Within PBEsol, Ta2ScLuO8 in P2, #3 is found to have a mean electronic relative permittivity of 4.959, a mean linear thermal expansion coefficient at 300 K of 2.670 10⁻⁶/K, a mean Grüneisen parameter at 300 K of 0.471, a heat capacity at constant pressure at 300 K of 228.4 J/(mol K), an entropy at 298.15 K of 235.8 J/(mol K) and a long-wavelength refractive index (mean over directions) of 2.227.
GaYSi2O7 in C2, #5 was studied in PBEsol, where its mean electronic relative permittivity equals 3.432, its mean linear thermal expansion coefficient at 300 K equals 3.774 10⁻⁶/K, its mean Grüneisen parameter at 300 K equals 0.658, its heat capacity at constant pressure at 300 K equals 187.4 J/(mol K), its entropy at 298.15 K equals 177.6 J/(mol K) and its long-wavelength refractive index (mean over directions) equals 1.853.
indium(III) phosphate (InPO4) in I41/amd, #141 was studied in PBEsol, where its mean electronic relative permittivity equals 3.475, its mean linear thermal expansion coefficient at 300 K equals 6.396 10⁻⁶/K, its thermal expansion coefficient across the c axis at 300 K equals 8.164 10⁻⁶/K, its thermal expansion coefficient along the c axis at 300 K equals 2.859 10⁻⁶/K, its mean Grüneisen parameter at 300 K equals 1.041 and its heat capacity at constant pressure at 300 K equals 102.66 J/(mol K).
LuInP2O8 in I-4m2 was studied in PBEsol, where its mean electronic relative permittivity equals 3.465, its mean linear thermal expansion coefficient at 300 K equals 5.446 10⁻⁶/K, its thermal expansion coefficient across the c axis at 300 K equals 5.738 10⁻⁶/K, its thermal expansion coefficient along the c axis at 300 K equals 4.862 10⁻⁶/K, its mean Grüneisen parameter at 300 K equals 0.954 and its heat capacity at constant pressure at 300 K equals 203.6 J/(mol K).
V2ScYO8 in I-4m2, #119 was studied in PBEsol, where its mean electronic relative permittivity equals 4.714, its mean linear thermal expansion coefficient at 300 K equals 5.096 10⁻⁶/K, its mean Grüneisen parameter at 300 K equals 0.893, its heat capacity at constant pressure at 300 K equals 223.4 J/(mol K), its entropy at 298.15 K equals 229.6 J/(mol K) and its long-wavelength refractive index (mean over directions) equals 2.171.
In the lab, AlN (F-43m) shows an electronic permittivity of 4.2 (zinc blende). In the lab, AlN (P63mc) shows a linear thermal expansion coefficient of 4 10⁻⁶/K (298 to 473 K), a heat capacity of 30.1 J/(mol K) (300 K), a standard entropy of 20.2 J/(mol K) (single crystal, 298 K) and a refractive index of 2.1. AlN in F-43m was studied in PBEsol, where its mean electronic relative permittivity equals 4.638, its mean linear thermal expansion coefficient at 300 K equals 3.082 10⁻⁶/K, its mean Grüneisen parameter at 300 K equals 0.774, its heat capacity at constant pressure at 300 K equals 30.58 J/(mol K), its entropy at 298.15 K equals 20.60 J/(mol K) and its long-wavelength refractive index (mean over directions) equals 2.154.
Experiment gives Mg2V2O7 (phase not stated) a heat capacity of 48.63 cal/(mol K) (298 K) and a standard entropy of 200.41 J/(mol K). magnesium pyrovanadate (Mg2V2O7) in C2/m, #12 was studied in PBEsol, where its mean electronic relative permittivity equals 4.441, its mean linear thermal expansion coefficient at 300 K equals 9.439 10⁻⁶/K, its mean Grüneisen parameter at 300 K equals 1.259, its heat capacity at constant pressure at 300 K equals 203.2 J/(mol K), its entropy at 298.15 K equals 202.2 J/(mol K) and its long-wavelength refractive index (mean over directions) equals 2.107.
CdMgGe2P4 in I-4, #82 was studied in PBEsol, where its mean electronic relative permittivity equals 11.05, its mean linear thermal expansion coefficient at 300 K equals 4.191 10⁻⁶/K, its mean Grüneisen parameter at 300 K equals 0.537, its heat capacity at constant pressure at 300 K equals 176.56 J/(mol K), its entropy at 298.15 K equals 226.96 J/(mol K) and its long-wavelength refractive index (mean over directions) equals 3.325.
Within PBEsol, HgCa3F8 in Pm-3m, #221 is found to have a mean electronic relative permittivity of 2.606, a mean linear thermal expansion coefficient at 300 K of 19.33 10⁻⁶/K, a mean Grüneisen parameter at 300 K of 1.916, a heat capacity at constant pressure at 300 K of 276.4 J/(mol K), an entropy at 298.15 K of 311.0 J/(mol K) and a long-wavelength refractive index (mean over directions) of 1.614.
InAl3N4 in P-43m, #215 was studied in PBEsol, where its mean electronic relative permittivity equals 5.338, its mean linear thermal expansion coefficient at 300 K equals 3.396 10⁻⁶/K, its mean Grüneisen parameter at 300 K equals 0.789, its heat capacity at constant pressure at 300 K equals 132.40 J/(mol K), its entropy at 298.15 K equals 106.56 J/(mol K) and its long-wavelength refractive index (mean over directions) equals 2.310.
AlGaS3 in Cc, #9 was studied in PBEsol, where its mean electronic relative permittivity equals 5.656, its mean linear thermal expansion coefficient at 300 K equals 9.080 10⁻⁶/K, its mean Grüneisen parameter at 300 K equals 0.530, its heat capacity at constant pressure at 300 K equals 108.65 J/(mol K), its entropy at 298.15 K equals 132.75 J/(mol K) and its long-wavelength refractive index (mean over directions) equals 2.378.
Within PBEsol, GaInS2 in Pmn21, #31 is found to have a mean electronic relative permittivity of 9.883, a mean linear thermal expansion coefficient at 300 K of 6.674 10⁻⁶/K, a mean Grüneisen parameter at 300 K of 0.307, a heat capacity at constant pressure at 300 K of 91.88 J/(mol K), an entropy at 298.15 K of 129.80 J/(mol K) and a long-wavelength refractive index (mean over directions) of 3.144.